First-principles data

At the r2SCAN meta-GGA level, V2GeAs(10-1) surface [P2_1/m, monoclinic] shows a vacuum work function of 4.7 eV.
According to DFT (PBEsol), a neutral Ru vacancy in Ti2Ru [P4/mmm] (24-atom cell, Ti-rich) has an E_f of 1.4 eV.
According to r2SCAN meta-GGA, intermetallic Y2RuRhAl [Imm2, orthorhombic] has an absorptive part ε2 of the interband dielectric function averaged from 800 to 2500 nm of 32.
According to r2SCAN meta-GGA, thallium silver beryllium fluoride (TlAgBeF4) [P2_1/m, monoclinic] has an electron effective mass mn* (density of states) of 2.1 mₑ, a conduction band effective density of states Nc at 300 K of 7.8e+19 cm^-3, an energy separation to the next conduction band of 2.07 eV, an effective mass (holes) of 6.7 mₑ, a valence-band density-of-states effective mass of 13 mₑ and a valence-band effective DOS at 300 K of 1.2e+21 cm^-3.
According to r2SCAN+rVV10, Ba3O2At2 [C2/m, monoclinic] has a me* of 0.67 mₑ.
According to HSE12, the (100) surface of Fe2Pd8Ag [C2/m] (13.2 Å film) (remark: doubtful: it includes the strain energy of another functional's geometry) has a surface energy σ of 1.6 J/m^2.
According to r2SCAN meta-GGA, intermetallic LaZn [Pnma, orthorhombic] has a principal EFG component Vzz at the La site of 9.49 ×10²¹ V/m², a La quadrupolar asymmetry parameter ηQ of 0.71, a magnitude of e²qQ/h at the La site of 47.3 MHz, a highest-frequency La NQR line of 9.58 MHz, a principal EFG component Vzz at the Zn site of 5.80 ×10²¹ V/m² and a Zn quadrupolar asymmetry parameter ηQ of 0.35.
At the r2SCAN meta-GGA level, intermetallic LaMgAgAu [F-43m, cubic] shows a ratio of absorption cross-section to particle volume for a small sphere suspended in water at wavelengths of 400 to 700 nm of 30 μm²/μm³ and a ratio of absorption cross-section to particle volume for a small sphere suspended in water at wavelengths of 700 to 1350 nm of 5.4 μm²/μm³.
At the r2SCAN meta-GGA level, radium gadolinium tantalum oxide (Ra2GdTaO6) [Fm-3m, cubic] shows a 2p orbital population per O atom (occupied states) of 5.1 and an O 2p-band center vs. VBM (occupied states) of -1.69 eV.
At the r2SCAN+D3(BJ)-ATM level, MgVO3 [R-3] (spins alternating (10-10) planes) shows a largest single-site spin moment (m_max) of 0.776 μB and a ΔE with respect to the FM-initialized state of -99.21 meV per V atom.
At the r2SCAN with HSE06 band edges level, the point defect O_i in ordered Mg0.75Zn0.25O [P4/mmm, tetragonal] (remark: further charges may be stable) shows an emission FWHM at 300 K for hole capture in charge state -2 of 0.74 eV.
At the r2SCAN with HSE06 band edges level, Al on Si's site in orthorhombic MgSiN2 [Pna21] (remark: further charges may be stable) shows a zero-phonon energy for electron capture at a centre of charge 0 of 4.52 eV, a Franck-Condon shift dFC for capture of an electron by a center of charge 0 of 0.71 eV, a mean phonon energy Eph for capture of an electron by the 0 charge state of 81 meV, a Huang–Rhys factor (lower bound) for electron capture in the 0 charge state of 8.7, a classical ΔEb for nonradiative electron capture at charge 0 of 5.15 eV and a peak photon energy emitted if electron capture by the 0 charge state is radiative of 3.82 eV.
According to MGGAC, Cd2Al2S2Se3 [P-3m1] has an orientationally averaged effective hole mass (harmonic average) of 0.572 mₑ.
According to HISS, intermetallic CoCu(10-11) surface [R-3m, rhombohedral] (8.5 Å thick film) has a largest single-site spin moment (m_max) of 1.953 μB.
At the r2SCAN+rVV10 shifted to the HSE06 gap level, C10H6OS2 [P2_12_12_1, orthorhombic] shows a photon energy at which the direct absorption coefficient reaches 1 μm⁻¹ of 3.23 eV, a calculated absorption onset relative to the band gap of 0.00 eV, a photon energy at which the direct absorption coefficient reaches 10 μm⁻¹ of 3.23 eV, an α_dir(589 nm) of 0.00 per μm and an ideal solar conversion efficiency of a 0.5 micron thick PV cell without phonon-assisted absorption of 2.5 %.
At the HSE06 + spin-orbit coupling level, YInSeS [P-6m2, hexagonal] shows a relaxation-time-normalized electrical conductivity of the undoped crystal at 600 K of 4.8e-05 ×10¹⁸ per Ω m s and a relaxation-time-normalized electrical conductivity of the undoped crystal at 900 K of 0.0043 ×10¹⁸ per Ω m s.
According to GLLB-SC, ZrPtSi [F-43m] has a calculated energy gap of 1.7 eV.
At the r2SCAN+U level, KV(SO4)2 [C2/m, monoclinic] (at 300 kelvin) shows a heat capacity at constant volume (Cv) of 1.97 MJ/(m³ K).
According to r2SCAN meta-GGA, zinc-blende copper(I) chloride [F-43m, cubic] has an incompressibility of 58 GPa. When it is measured, the bulk modulus is 38.1 GPa (powder, high-pressure neutron diffraction).
According to evGW0@r2SCAN, tetragonal silicon disulfide has a calculated energy gap of 4.8 eV.
At the r2SCAN meta-GGA level, Ta2GeC [P6_3/mmc, hexagonal] shows a principal EFG component Vzz at the Ta site of -0.66 ×10²¹ V/m², a Ta quadrupolar asymmetry parameter ηQ of 0.00, a magnitude of e²qQ/h at the Ta site of 51.0 MHz, a highest-frequency Ta NQR line of 10.9 MHz, a principal EFG component Vzz at the Ge site of -10.9 ×10²¹ V/m² and a Ge quadrupolar asymmetry parameter ηQ of 0.00.
At the r2SCAN+rVV10 level, orthorhombic lead(II) oxide (100) on monoclinic ditellurium pentoxide (001) shows an interfacial work of separation of 0.274 J/m^2, a closest atomic contact across the interface of 2.99 Å and an interface dipole of -0.265 eV.
At the r2SCAN+rVV10 level, K4Np3VS8 [R-3m] shows a band center ε_3d − EF of occupied V states of -1.16 eV, a 3p orbital population per S atom (occupied states) of 4.8 and a band center ε_3p − EF of occupied S states of -3.18 eV.
At the r2SCAN meta-GGA level, Bi(HSO4)3 [P6_3, hexagonal] shows a calculated energy gap of 5.2 eV.
At the r2SCAN meta-GGA level, Mg2Pd2Si [C2/c] shows a 44 component of the elastic stiffness tensor in Voigt notation of 27.2 GPa, a 55 component of the elastic stiffness tensor in Voigt notation of 44.7 GPa, a 66 component of the elastic stiffness tensor in Voigt notation of 41.1 GPa, a 15 component of the elastic stiffness tensor in Voigt notation of -22.5 GPa, a 25 component of the elastic stiffness tensor in Voigt notation of 3.1 GPa and a 35 component of the elastic stiffness tensor in Voigt notation of -5.6 GPa.
At the r2SCAN meta-GGA level, Zr4Nb2Ge3C3 [C2/c, monoclinic] shows a principal EFG component Vzz at the Nb site of 1.16 ×10²¹ V/m², a Nb quadrupolar asymmetry parameter ηQ of 0.83, a magnitude of e²qQ/h at the Nb site of 9.01 MHz and a highest-frequency Nb NQR line of 1.41 MHz.
At the r2SCAN+rVV10 level, Fm-3m CaF2(111) on R-3m Ba3P2O8(0001) shows an interfacial work of separation of 0.27 J/m^2, a closest atomic contact across the interface of 2.73 Å and an interface dipole of 0.47 eV.
At the r2SCAN meta-GGA level, Cu3Mo2O9 [P-1] shows an rms vibrational amplitude of copper along a single axis at T = 0 K of 0.045 Å, an rms vibrational amplitude of molybdenum along a single axis at T = 0 K of 0.037 Å and an rms vibrational amplitude of oxygen along a single axis at T = 0 K of 0.066 Å.
At the r2SCAN meta-GGA level, AlAsTe [P2_13, cubic] shows a Te 5s-band center vs. VBM (occupied states) of -11.48 eV, a 5p orbital population per Te atom (occupied states) of 4.1 and a Te 5p-band center vs. VBM (occupied states) of -3.17 eV.
At the r2SCAN+rVV10 level, Sb substituting for Bi in YZrBi [I4/mmm] (1 in 10) shows a DOS within ~0.4 eV of EF of 0.905 states/eV per atom.
At the r2SCAN+rVV10 level, Cs2MnCdBr6 [P-3m1] (1 + 1 superlattice) shows an atomic volume of 33 Å³ per atom.
According to r2SCAN+rVV10, barium copper indium sulfide (Ba4CuInS6) [P2_1/c, monoclinic] has a pressure coefficient of the band gap dE_g/dP of -59.8 meV/GPa, a calculated ∂Eg/∂(ln V) of 2.29 eV, a calculated rate of change of the minimum vertical gap with the natural logarithm of volume of 2.29 eV and an inverse volume compressibility of 38.3 GPa.